Crystal, Symmetry, Case, experimental value, Method, Remark, Result
tetragonal intermetallic Cr4Al3, I4/mmm, -, -, DFT (r2SCAN), -, convex hull distance ΔE_hull 84 meV per atom; cohesive energy per atom 3.65 eV/atom; N(E_F) 0.28 per eV per atom; bare Sommerfeld coefficient 4.55 mJ/(mol K²); mass density 5.07 g/cm³
tetragonal niobium platinum silicide NbPtSi2, P4/nmm, -, -, PBEsol+DMFT, -, γ_el 5.264 mJ/(mol K²)
monoclinic cobalt palladium telluride CoPd2Te4, C2/m, -, -, DFT (r2SCAN), -, convex hull distance ΔE_hull 59 meV per atom; cohesive energy per atom 3.37 eV/atom; N(E_F) 0.58 per eV per atom; bare Sommerfeld coefficient 9.59 mJ/(mol K²); mass density 8.27 g/cm³; DFT+SOC formation energy -0.225 eV/atom
Ir3Ge7-type Mo3Sb7, -, -, "Sommerfeld coefficient = 31.8 mJ/(mol K²) (in the slightly tetragonal phase below 53 K, from 2.8 to 7.7 K, by heat capacity, on a single crystal)", DFT (r2SCAN), -, Δ_SC 1.8 meV; relative spread of SC gap values 25 %; London penetration length 120 nm; coherence length in the superconducting state 12 nm; renormalized Sommerfeld coefficient γ_0(1 + λ_ep) 45 mJ/(K² mol of formula units); N(E_F) for both spins 0.86 per eV per atom
rhombohedral BeInAsTe, R3m, -, -, "r²SCAN+rVV10, harmonic", -, band-edge frequency ratio f_upper/f_lower of the first phononic bandgap calculated with r2SCAN (1 if no gap exists) 1.05; zero-point energy E_ZP from r2SCAN phonons 38.2 meV per atom; phonon entropy at 298 K calculated with r2SCAN 131.6 J/(mol K)
Zn-alloyed Ni5Sb2 (Zn site fraction 10/20 on the Ni sublattice), -, -, -, DFT (r2SCAN), it fails the test of stability, (V_compound − V_elements)/V_elements -10.1 %; enthalpy of formation from the elements -0.0856 eV/atom; reaction energy for formation from competing phases 0.13 eV/atom
trigonal zirconium cobalt phosphide ZrCo2P2, P-3m1, at 3 GPa, -, PBEsol+DMFT, -, γ_el 13.500 mJ/(mol K²)
monoclinic intermetallic Y3CoBi, P21/m, -, -, r²SCAN+rVV10, -, convex hull distance ΔE_hull 37 meV per atom; cohesive energy per atom 4.61 eV/atom; N(E_F) 0.72 per eV per atom; bare Sommerfeld coefficient 8.45 mJ/(mol K²); mass density 6.86 g/cm³; DFT+SOC formation energy -0.486 eV/atom
tetragonal intermetallic Sr2PdGa10, I4/mmm, -, -, DFT (r2SCAN), -, convex hull distance ΔE_hull 0.0 meV per atom; cohesive energy per atom 3.26 eV/atom; N(E_F) 0.28 per eV per atom; bare Sommerfeld coefficient 8.5 mJ/(mol K²); mass density 6.26 g/cm³
monoclinic intermetallic CoPdAu2Sn4, C2/m, -2.4% (100) biaxial strain, -, PBEsol+DMFT, -, γ_el 12.832 mJ/(mol K²)
BaCa3Ni, Pmn21, -, -, r²SCAN+rVV10, -, convex hull distance ΔE_hull 54 meV per atom; cohesive energy per atom 2.74 eV/atom; N(E_F) 0.64 per eV per atom; bare Sommerfeld coefficient 7.50 mJ/(mol K²); mass density 2.76 g/cm³
tetragonal Li2CaSiO4, I-42m, -, -, "r²SCAN+rVV10, harmonic, at constant volume", -, "constant-volume heat capacity at 298 K (r2SCAN, harmonic approximation) 136.0 J/(mol K)"
monoclinic calcium ruthenium silicide CaRuSi2, P21/m, -, -, DFT (r2SCAN), -, convex hull distance ΔE_hull 0.0 meV per atom; cohesive energy per atom 5.12 eV/atom; N(E_F) 0.37 per eV per atom; bare Sommerfeld coefficient 3.52 mJ/(mol K²); mass density 4.54 g/cm³
monoclinic intermetallic Mg4Ag3In2, C2/m, -, -, DFT (r2SCAN), -, convex hull distance ΔE_hull 43 meV per atom; cohesive energy per atom 2.38 eV/atom; N(E_F) 0.29 per eV per atom; bare Sommerfeld coefficient 6.21 mJ/(mol K²); mass density 6.09 g/cm³
monoclinic ordered LiBa0.75Sr0.25P, C2/m, -, -, DFT (PBEsol), -, molar heat capacity at constant pressure and 300 K 69.03 J/(mol K); third-law entropy at 298.15 K 96.06 J/(mol K)
trigonal intermetallic CoRh2, P-3m1, -, -, DFT (r2SCAN), -, convex hull distance ΔE_hull 67 meV per atom; cohesive energy per atom 5.15 eV/atom; N(E_F) 1.06 per eV per atom; bare Sommerfeld coefficient 7.53 mJ/(mol K²); mass density 11.3 g/cm³
orthorhombic V3WCN2, Imm2, -, -, PBEsol+DMFT, -, γ_el 13.440 mJ/(mol K²)
pyrite-type OsSe2, -, -, -, DFT (r2SCAN), -, vibrational contribution to the entropy at 50 K 4.5 J/(mol K); vibrational contribution to the entropy at 100 K 21.9 J/(mol K); vibrational contribution to the entropy at 200 K 58.5 J/(mol K); vibrational contribution to the entropy at 298 K 84.9 J/(mol K); vibrational contribution to the entropy at 600 K 135.0 J/(mol K); vibrational contribution to the entropy at 1000 K 172.8 J/(mol K)
tetragonal praseodymium silver antimonide PrAgSb2, P4/nmm, -, -, r²SCAN+rVV10, 4f levels left out, convex hull distance ΔE_hull 0.0 meV per atom; N(E_F) 0.20 per eV per atom; bare Sommerfeld coefficient 1.92 mJ/(mol K²); mass density 7.94 g/cm³; DFT+SOC formation energy -0.803 eV/atom
hexagonal intermetallic MgIrAl, P-62m, -, -, DFT (r2SCAN), -, convex hull distance ΔE_hull 110 meV per atom; cohesive energy per atom 4.75 eV/atom; N(E_F) 0.31 per eV per atom; bare Sommerfeld coefficient 2.19 mJ/(mol K²); mass density 8.30 g/cm³; DFT+SOC formation energy -0.586 eV/atom
orthorhombic TbMnO3, -, -, -, r²SCAN+U, -, vibrational contribution to the entropy at 50 K 6.5 J/(mol K); vibrational contribution to the entropy at 100 K 24.0 J/(mol K); vibrational contribution to the entropy at 200 K 64.0 J/(mol K); vibrational contribution to the entropy at 298 K 99.5 J/(mol K); vibrational contribution to the entropy at 600 K 176.0 J/(mol K); vibrational contribution to the entropy at 1000 K 237.0 J/(mol K)
trigonal GeSb, P-3m1, -, -, r²SCAN+rVV10, -, convex hull distance ΔE_hull 95 meV per atom; cohesive energy per atom 3.33 eV/atom; N(E_F) 0.13 per eV per atom; bare Sommerfeld coefficient 0.62 mJ/(mol K²); mass density 5.82 g/cm³; DFT+SOC formation energy 0.097 eV/atom
YPdZn, C2/m, -, -, DFT (r2SCAN), -, convex hull distance ΔE_hull 46 meV per atom; cohesive energy per atom 3.96 eV/atom; N(E_F) 0.59 per eV per atom; bare Sommerfeld coefficient 4.17 mJ/(mol K²); mass density 7.40 g/cm³
tetragonal intermetallic Pt9InAl2, P4/mmm, -, -, DFT (r2SCAN), -, convex hull distance ΔE_hull 13 meV per atom; cohesive energy per atom 5.68 eV/atom; N(E_F) 0.68 per eV per atom; bare Sommerfeld coefficient 19.2 mJ/(mol K²); mass density 17.51 g/cm³; DFT+SOC formation energy -0.598 eV/atom